First-principles data

Crystal	Space group	System	Method	Remark	Magnetic moment [μB/atom]	experiment
YCu3Te3	R-3	-	DFT-r2SCAN	-	0.0	-
Tl₂SeCl₂F₄	#139	-	r2SCAN+rVV10	-	0.0	-
In₂Te₃	#9	-	DFT-r2SCAN	-	0.0	-
FeO(SO₄)	#15	-	DFT-r2SCAN	-	0.0	-
Na₂Mg₂Br₃Cl₃	#146	-	DFT-r2SCAN	-	0.0	-
Mn3As2	P-3m1	-	r2SCAN+rVV10	-	0.0	Mn3As2 (C2/m): saturation moment per atom = 0.1938 μB (magnetometry)
AgMn2FeS4	I-42m	-	DFT-HSE06	-	0.6	-
Na5Li2Mo3O10	C2/m	-	DFT-r2SCAN	the magnetic order is undecided	0.0	-
TiMoB₂	#26	-	DFT-PBE	-	0.0	-
AgV₃S₆	#157	-	DFT-r2SCAN	the magnetic order is undecided	0.4	-
LiZnNiF6	Cmm2	-	r2SCAN+U	the magnetic order is undecided	0.0	-
NaCoMn2O6	Cm	-	DFT-PBE	-	0.4	-
K₃I₅	#123	-	r2SCAN+rVV10	-	0.0	-
KVTcO₅	#15	-	DFT-r2SCAN	-	0.0	-
ThI₃F	#36	-	r2SCAN+rVV10	-	0.0	-
GdBi₂O₄F	#123	-	DFT-r2SCAN	-	0.0	-
Ta₂BCl₂	#164	-	r2SCAN+rVV10	-	0.0	-
NiMo	#221	constrained to the WMo lattice	optB88-vdW	-	0.0	-
CoNiSi2	Pmm2	-	DFT (LDA)	-	0.1	-
CaY₂Te₇	#65	-	r2SCAN+rVV10	-	0.0	-
KN₃	#12	-	r2SCAN+rVV10	-	0.0	-
YPd₂Al	#194	-	DFT-r2SCAN	-	0.0	-
hexagonal Pd₂Ge	#189	-	DFT-r2SCAN	-	0.0	-
CaTaO₂N	#19	-	r2SCAN+rVV10	-	0.0	-
CdIn2S4	Fd-3m	-	DFT-PBE	-	0.0	-
wurtzite CdO	-	-	DFT-HSE06	-	0.0	-
BeMnF₄	#63	-	r2SCAN+U	-	0.0	-
Tl₂Cu₂HfO₄	#12	-	r2SCAN+rVV10	-	0.0	-
BeB₂	#186	-	DFT-r2SCAN	-	0.0	-
UNb₃B₆	#38	-	DFT-PBE	-	0.0	-
(HF)₄(ClF)	#8	-	r2SCAN+D4	-	0.0	-
ScZr₂Sn	#123	-	DFT-PBE	-	0.0	-